B2AlP2As (space group P3m1) | DFT-PBEsol | density 3.536 g/cm^3 | average nearest-neighbour interatomic distance 2.072 angstrom | lattice parameter along the a axis 3.345 angstrom | cell length c 8.988 angstrom | ⟨d⟩ from the B site to its 4 NNs 2.027 angstrom
fluorite-type CoSi2 (space group Fm-3m), -2% uniaxial strain along [001] | PET-OMat-S (machine-learned potential) | V/N 13 Å³/atom; vs measured: unstrained CoSi2 (Fm-3m): volume = 12.87 Å³/atom (diffraction)
CrB-type NiB, +3% biaxial strain in the (001) plane, other dimensions held | rev-vdW-DF2 | average DOS within approximately ±0.2 eV of the Fermi level 0.330 states/eV per atom | average band velocity magnitude at E_F 4.147 10⁵ m/s | strain energy per atom 24.91 meV/atom | average in-plane normal stress (+ tensile, − compressive) 15.65 GPa
orthorhombic KHgCd (space group Ima2) | DFT-r2SCAN | theoretical E_g 0.0 eV
GeSe, 2D sheet, two layers, turned 180°, Ge over Ge | DFT (LDA) | interlayer binding energy E_b of the two sheets 0.238 J/m2
tetragonal CdAs2 (space group I4_122) | DFT-PBEsol | V/N 25 Å³/atom
TbB2C2 (space group P4/mbm) | PBEsol, Reuss's bound at 300 K | Reuss-averaged bulk modulus at 300 K (PBEsol) 159 GPa
tetragonal NiMnAc2O6 (space group I4/m) | r²SCAN+U | density 9.07 g/cm^3 | energy relative to competing phases -48 meV/atom